First-principles data

| Compound | Symmetry | System | Theory | Remark | Result | experimental value |
|---|---|---|---|---|---|---|
| Ca(110) (Fm-3m)/Hf(10-11) (P63/mmc) | - | - | r2SCAN+rVV10 | - | work of separation 1.82 J/m²; shortest distance across 3.16 Å; contact potential -1.10 eV | - |
| AgMnSe2 | P-3m1 | - | r²SCAN | - | field gradient Vzz (Se) -3.81 ×10²¹ V/m²; field gradient's asymmetry (Se) 0.00 | - |
| AlYC | Cmcm, orthorhombic | - | r2SCAN+rVV10 | - | reflectance (450 nm) 41 %; reflectance (550 nm) 41 %; reflectance (633 nm) 40 %; reflectance (650 nm) 41 % | - |
| TiIrPd | Cmcm | - | r²SCAN | - | shear modulus 79.1 GPa; Young's modulus 213 GPa; Poisson ratio 0.35; density 13 g/cm³; hydrostatic bulk modulus 232 GPa; universal anisotropy index 1.0 | - |
| rocksalt CdS | - | S monovacancy (VS), in the growth limit that most favours this defect | r2SCAN with HSE06 band edges | further charges may be stable | formation energy with Fermi level at valence band top (charge +2) -1.69 eV; formation energy with Fermi level at valence band top (charge +1) -0.46 eV; formation energy with Fermi level at valence band top (charge 0) 0.77 eV | - |
| PdFe2 | I4/mmm, tetragonal | - | r²SCAN | - | largest atomic moment 3.08 μB; magnetisation 1.87 T; size of the spin polarisation at Fermi level 72 %; lead of parallel spins over the best other order 10 meV per magnetic atom | - |
| GaCu2BTe4 | I-4, tetragonal | under uniaxial strain of -0.5% in the [100] direction | PBEsol | - | volume 23.8 Å³/atom | - |
| VHf2LiF11 | C2/m, monoclinic | - | r2SCAN+U | - | nearest neighbours (Li–F) 1.91 Å; nearest neighbours (Hf–F) 1.97 Å; nearest neighbours (V–F) 2.06 Å | - |
| CuSeO4·5H2O | P-1, triclinic | - | r2SCAN+U+rVV10 | - | volume 8.7 Å³/atom | - |
| BaSn3 | P63/mmc | - | r²SCAN | - | permittivity at 633 nm (ε1) 3.7; permittivity at 633 nm (ε2) 20 | - |
| Cs2TeI6 | Fm-3m | - | revPBE+D3 | - | energy of formation -0.83 eV/atom | - |
| Cs3CrF6 | C2/m | - | r2SCAN+U | - | other spins edge below the valence band top 2.23 eV; other spins edge above the conduction band bottom 0.75 eV | - |
| Pd3P2Se6S2 | P-3m1 | - | r2SCAN+rVV10 | - | rms displacement at 298 K (S, c) 0.114 Å; rms displacement at 298 K (S, perpendicular to c) 0.191 Å | - |
| Mo3V12C14 | P63/mcm, hexagonal | - | r²SCAN | - | shear modulus 219 GPa; Young's modulus 527 GPa | - |
| TaZr3S8 | R-3m, rhombohedral | - | r2SCAN+rVV10 | - | width of hyperbolic range 0.24 eV; mean interband ε2 from 800 to 2500 nm 0.46 | - |
| tetragonal MoB | - | - | r²SCAN | - | resistivity rise at 300 K 0.43 % per K; resistivity at 77 K 1.1 μΩ cm; resistivity of 8nm wire along best of three axes at 300 K 24 μΩ cm; current weighted mean free path at 300 K 8.3 nm; Drude lifetime at 300 K 12 fs; electronic thermal conductivity by Wiedemann Franz at 300 K 55 W/(m K) | - |
| tetragonal BiOI | P4/nmm, tetragonal | - | PBEsol with ACBN0's U's | - | mean U of the most electronegative anion's p shell by ACBN0 4.1 eV | - |
| AgIn0.5Al0.5O2 | R-3m, rhombohedral | random alloy | r²SCAN | - | mixing energy 44.2 meV/atom; interaction parameter 0.707 eV per shared site; density 6.85 g/cm³; volume above Vegard's law -0.1 % | - |
| Rb3Ce2TmS6 | C2/m | - | r2SCAN+rVV10 shifted to the HSE06 gap | - | refractive index at 589 nm (perpendicular to the ab plane) 1.99; refractive index at 589 nm (along b) 2.08; refractive index at 589 nm (along a) 2.08 | - |
| In0.625Al0.0625Ga0.3125As0.8125Sb0.1875/In0.3125Al0.6875As0.8125Sb0.1875 on InP(001) | - | - | HSE06 + spin-orbit coupling | - | electron barrier from the first layer into the second 0.711 eV; hole barrier from the first layer into the second 0.347 eV; computed first layer's gap 0.443 eV; computed second layer's gap 1.501 eV | - |
| Al3VZr2 | R-3m, rhombohedral | +2.4% strain along [0001], no Poisson relaxation | MS2 | - | net moment 0.26 μB/atom | - |
| Ba3Zr2VO9 | C2/m | - | r2SCAN+U | - | energy of formation -3.41 eV/atom | - |
| Au2Li2KAs2 | R-3m, rhombohedral | - | r²SCAN | - | field gradient's asymmetry (As) 0.00; quadrupole coupling size (As) 154 MHz; highest NQR line (As) 77.1 MHz | - |
| Sc2ZrIr3 | P4/mmm | - | r²SCAN | - | mean Bader basin volume (Sc) 9.6 Å³; mean Bader basin volume (Zr) 12.3 Å³; mean Bader basin volume (Ir) 23.6 Å³ | - |
| HfZnBa2Te5 | Cmc21, orthorhombic | - | HSE06 | - | computed least direct gap 0.86 eV; computed band gap with spin-orbit coupling 0.52 eV; computed least direct gap with spin-orbit coupling 0.60 eV | - |
| Ni2SrP4 | Fddd, orthorhombic | - | r²SCAN | - | volume 16.7 Å³/atom | - |
| HfInRbCl6 | P-31c, trigonal | - | r2SCAN+rVV10 | - | quadrupole coupling size (In) 54.7 MHz; highest NQR line (In) 9.11 MHz; field gradient Vzz (Hf) 1.45 ×10²¹ V/m²; field gradient's asymmetry (Hf) 0.00; quadrupole coupling size (Hf) 118 MHz; highest NQR line (Hf) 25.4 MHz | - |
| MgSb2O10P2 | P1, triclinic | - | r²SCAN | - | energy above hull 125 meV/atom; cohesive energy 4.85 eV/atom; density 3.88 g/cm³; formation energy with spin-orbit coupling -2.049 eV/atom | - |
| CsAu2F3 | Immm | - | PBEsol | - | density of states within about 0.2 eV of the Fermi level 0.282 states/eV per atom | - |
| TaNO | C2/m | - | r²SCAN | - | lowest optical phonon at the zone centre (negative if imaginary) 71.75 cm⁻¹ | - |
| ZnMgO2 | R-3m, rhombohedral | - | HSE06@PBE | - | computed smallest direct gap 4.874 eV | ZnMgO2 (alloy, P63mc): band gap 4.5 eV (film) |
| DyPSe3S | P-1, triclinic | - | r2SCAN+rVV10 | - | volume 26.5 Å³/atom | - |